According to r²SCAN, YPd5Al2 in I4/mmm has an E$_{f}$ of -0.96 eV/atom.
When Al on GaP is measured, the Schottky barrier for electrons is 1.06 eV (300 K, n-type, highest reported value). According to r2SCAN, the Al–GaP(110) interface has an energy barrier for electrons of 1.63 eV.
At the PBEsol level, rock salt BaS (+1.5% (111) biaxial strain, out-of-plane dimension fixed) shows an electron band mass of 0.43 m_0.
At the PBE level, NiCu3 in Pm-3m (on the lattice of PtCu3) (remark: doubtful) shows a D(E) averaged from about 0.2 eV below to about 0.2 eV above E$_{F}$ of 0.621 states/eV per atom and a ⟨v$_{F}$⟩ of 3.755 10⁵ m/s.
According to r²SCAN, Li$_{2}$PdBi in F$\bar{4}$3m has a net magnetic moment μ of 0.00 Bohr magnetons per atom.
Experimentally, InP (F-43m) has a band gap of 1.3 eV (300 K). At the PBE level, InP shows a calculated lowest direct bandgap of 0.660 eV.
According to LDA, B2NP in R3m has an atomic volume of 8.5 Å³ per atom.
In the lab, unstrained HfH2 (I4/mmm) shows a volume of 8.79 Å³/atom (diffraction). At the PBEsol level, epsilon-HfH$_{2}$ in I4/mmm (under biaxial strain of +0.8% in the (001) plane) shows an atomic volume of 8.5 Å³ per atom.